First-principles data

Task: estimate the PBEsol+DMFT result for FeSi-type chromium monogermanide (CrGe).
Answer: electronic specific-heat coefficient γ 13.138 mJ/(mol K²)

Task: estimate the PBEsol+DMFT result for Fe2NiPdTe8 [#12].
Answer: electronic specific-heat coefficient γ 37.03 mJ/(mol K²)

Task: estimate the PBEsol+DMFT result for WV2C [Cmcm].
Answer: electronic specific-heat coefficient γ 4.732 mJ/(mol K²)

Q: What does PBEsol+DMFT give for Ti5WMn4(110) surface [#123] (4.2 Å thick film)?
A: The electronic specific-heat coefficient γ is 54.15 mJ/(mol K²).

Task: estimate the PBEsol+DMFT result for YNiIn5 [#123].
Answer: electronic specific-heat coefficient γ 9.226 mJ/(mol K²)

Task: estimate the PBEsol+DMFT result for Ru3Ge [#225] (cell parameters taken from Fe3Ge).
Answer: electronic specific-heat coefficient γ 16.620 mJ/(mol K²)

Task: estimate the PBEsol+DMFT result for Ta2VFe [#221].
Answer: electronic specific-heat coefficient γ 6.568 mJ/(mol K²)

Q: What does PBEsol+DMFT give for VMnGa [#107]?
A: The electronic specific-heat coefficient γ is 14.148 mJ/(mol K²).

Q: What does PBEsol+DMFT give for Y3NiCd2 [#164]?
A: The electronic specific-heat coefficient γ is 10.230 mJ/(mol K²).

Q: What does PBEsol+DMFT give for Mn2IrN [#187]?
A: The electronic specific-heat coefficient γ is 17.316 mJ/(mol K²).

Q: What does PBEsol+DMFT give for the (110) surface of HfZrMoIr [F-43m] (4.6 Å film)?
A: The electronic specific-heat coefficient γ is 12.700 mJ/(mol K²).

Task: estimate the PBEsol+DMFT result for VSn2Se6 [#148] (remark: not the ground state).
Answer: electronic specific-heat coefficient γ 14.589 mJ/(mol K²)

Q: What does PBEsol+DMFT give for Sc3FeO [#221]?
A: The electronic specific-heat coefficient γ is 74.60 mJ/(mol K²).

Task: estimate the PBEsol+DMFT result for Ni3Si2 [R-3m].
Answer: electronic specific-heat coefficient γ 8.065 mJ/(mol K²)

Q: What does PBEsol+DMFT give for MnNb [#221]?
A: The electronic specific-heat coefficient γ is 1.908 mJ/(mol K²).

Q: What does PBEsol+DMFT give for TiTa7 [P4/mmm] (on the lattice of TiMo7)?
A: The electronic specific-heat coefficient γ is 27.288 mJ/(mol K²).

Task: estimate the PBEsol+DMFT result for a (001) film of WCr2 (about 13 Å thick, with V for the outermost Cr).
Answer: electronic specific-heat coefficient γ 16.554 mJ/(mol K²)

Task: estimate the PBEsol+DMFT result for TiV2 [#227].
Answer: electronic specific-heat coefficient γ 26.967 mJ/(mol K²)

Q: What does PBEsol+DMFT give for ZrMoNi2Ge4 [#99]?
A: The electronic specific-heat coefficient γ is 17.232 mJ/(mol K²).

Task: estimate the PBEsol+DMFT result for AlB2-type CrB2 [P6/mmm].
Answer: electronic specific-heat coefficient γ 18.894 mJ/(mol K²)
In experiments on CrB2 (P6/mmm), the Sommerfeld coefficient is 12.99 mJ/(mol K²) (at a low temperature, from the heat capacity, on a single crystal).

Task: estimate the PBEsol+DMFT result for rutile vanadium dioxide (VO2).
Answer: electronic specific-heat coefficient γ 20.358 mJ/(mol K²)

Q: What does PBEsol+DMFT give for Ta4NiP(101) surface [#124] (5.7 Å thick film)?
A: The electronic specific-heat coefficient γ is 19.980 mJ/(mol K²).

Task: estimate the PBEsol+DMFT result for Ta2Ti3C2N3 [#156].
Answer: electronic specific-heat coefficient γ 20.82 mJ/(mol K²)

Task: estimate the PBEsol+DMFT result for Ta4VC2N3 [#156].
Answer: electronic specific-heat coefficient γ 12.32 mJ/(mol K²)